Compound; Symmetry; System; Method; Remark; Result; experimental value
CaLaAsTe; P2₁/m; -; PBE; -; magnetic moment per atom 0.00 Bohr magnetons per atom; -
YZn₆Ga₂; P4/mmm; -; r2SCAN+rVV10, from the Fermi surface; -; ⟨ħω_p⟩ 5.85 eV; -
Ag3BiS3; R3c; -; r²SCAN; -; "modulus of elasticity in shear 10 GPa; E-modulus 27 GPa"; -
RbCu2TaTe4; Ama2; -; DD-r2SCANH with spin-orbit coupling; -; DD-r2SCANH minimum direct gap minus fundamental gap 0.07 eV; -
EuSn; Cmcm; -; r²SCAN; -; "modulus of elasticity in shear 25 GPa; E-modulus 62 GPa"; -
B1 sodium fluoride; -; -3% uniaxial strain parallel to [110]; PBEsol; without LO-TO splitting; highest optical phonon frequency at Γ 269 cm^-1; unstrained NaF (Fm-3m): highest zone-centre phonon 250.5 cm⁻¹
Th₃IrGa₅; P6̄2m; -; r²SCAN; -; "volumetric mass density 10.60 g/cm³; atomization energy per atom 5.06 eV per atom; N(E_F) 0.34 per eV per atom"; -
MgNi₄Si; Cmmm; -; r²SCAN; -; K_0 167 GPa; -